Computed values

crystal & symmetry & case & functional & remark & net moment [μB per atom] & expt. \\
\hline
MnVO(PO₄) & C2/c, no. 15 & - & r2SCAN & - & 0.38 & - \\
Be₃AlC₂ & P6₃/mmc, no. 194 & - & PBEsol & - & 0.00 & - \\
ZnMnCl₄ & Fdd2, no. 43 & - & r2SCAN+U+rVV10 & - & 0.00 & - \\
Ba₂CoRhO₆ & Fm3̄m, no. 225 & - & r2SCAN+U & - & 0.60 & - \\
Li₆PdBr₆Cl₂ & Fm3̄m, no. 225 & - & r2SCAN & - & 0.00 & - \\
BC2N & Pm & - & r2SCAN+rVV10 & - & 0.00 & - \\
Mn5RhPd2 & I4/mmm & - & r2SCAN & - & 1.71 & - \\
SrPrCrO₄ & I4mm, no. 107 & - & r2SCAN+U & 4f moments left out & 0.00 & - \\
KLi₄Sb₄ & Immm, no. 71 & - & r2SCAN+rVV10 & - & 0.00 & - \\
Cs₂Au₂SnS₄ & Fddd, no. 70 & - & HSEsol & - & 0.00 & - \\
Cs2RbMnO4 & P21/m & - & r2SCAN+U & the magnetic order is undecided & 0.00 & - \\
weberite-type Na₂NiCrF₇ & - & - & r2SCAN & - & 0.45 & - \\
Na₃GaGeO₅ & P2₁/c, no. 14 & - & r2SCANh & - & 0.00 & - \\
LiMnP & P4/nmm & - & r2SCAN+rVV10 & - & 0.00 & - \\
MnFe₆PtN₂ & P4/mmm, no. 123 & - & r2SCAN & - & 2.04 & - \\
LaIr₂B₂C & I4/mmm, no. 139 & - & PBE & - & 0.00 & - \\
IrHS₂ & Pnnm, no. 58 & - & r2SCAN & - & 0.00 & - \\
CuFe & P-6m2 & on the lattice of NiFe & PBE & - & 1.14 & unstrained CuFe (alloy, Fm-3m): saturation moment per atom = 1.162 μB (0 K, saturation magnetization) \\
V₂AlB₆ & R3̄m, no. 166 & - & PBE & - & 0.00 & - \\
Ba₂BiScO₅ & I4mm, no. 107 & - & r2SCAN+rVV10 & - & 0.00 & - \\
Mn2NiIr & P4/mmm & - & r2SCAN & - & 0.00 & - \\
HfMoO4(TeO3) & P-3 & - & r2SCAN+D4 & - & 0.00 & - \\
Tl₃AsTe₃ & R3m, no. 160 & - & r2SCAN+rVV10 & - & 0.00 & - \\
Rb₂CuTaSe₄ & Fddd, no. 70 & - & PBE & - & 0.00 & - \\